Simulation summary

- Ca$_{2}$Mg$_{3}$N$_{4}$Zn (#164): the study of doping limits (r2SCAN, against HSE06's band edges) p-type doping limit relative to the valence band maximum 0.25 eV, n-type doping limit below the conduction band minimum 0.58 eV
- Tb2CdTl3 (P3m1): GGA-PBEsol (remark: 4f moments left out) net magnetization 0.00 μB/atom
- LaNi2Ge2 (I4/mmm): GGA-PBEsol lowest ω$_{opt}$(Γ) (< 0 if imaginary) 25.19 1/cm
- GeNiTi half-Heusler: LDA formation energy from the elements -0.79 eV atom⁻¹
- cristobalite-type boron phosphate (#82), +1.5% biaxial strain parallel to (110): GGA-PBEsol longitudinal sound speed in the polycrystalline material 7.019 km/s, shear sound speed (polycrystalline) 4.718 km/s, Debye characteristic temperature from elastic data 691.4 K
- LiMgPdRh (#216): GGA-PBE net magnetization 0.00 μB/atom
- Ag$_{2}$TaTi (#187): LDA (remark: doubtful) average Fermi velocity 2.902 10⁵ m/s
- Ag$_{2}$O$_{6}$RuTa (#14): r²SCAN density ρ 8.50 g/cm^3, atomisation energy per atom 5.18 eV atom⁻¹, total DOS at the Fermi energy 0.076 per eV per atom
- B1 yttrium nitride: PET-OMAD-S (machine-learned potential) V/N 14.3 Å3/atom; vs lab value: volume = 14.50 Å³/atom (diffraction)
- sodium metaborate (#36): the learned potential PET-MAD, at its own relaxed structure and not DFT's equilibrium volume predicted by a machine-learned interatomic potential 12.70 Å3/atom, E$_{f}$ (MLIP energies, MLIP-relaxed geometries) -2.402 eV atom⁻¹, ΔE$_{MLIP}$ vs. competing phases (all phases MLIP-relaxed) 42 meV per atom; vs lab value: NaBO2 (R-3c): volume = 11.08 Å³/atom (diffraction), formation enthalpy = -977 kJ/mol, or -2.531 eV/atom (298 K)
- ceria (CeO$_{2}$), -1.5% biaxial strain parallel to (001): SevenNet-l3i5 (machine-learned potential) E(ε) − E(0) 6.961 meV per atom, ⟨σ$_{∥}$⟩ (tension positive) -5.554 GPa
- PdRh$_{2}$Si (#62): GGA-PBE G-modulus 71.5 GPa, modulus of elasticity 192 GPa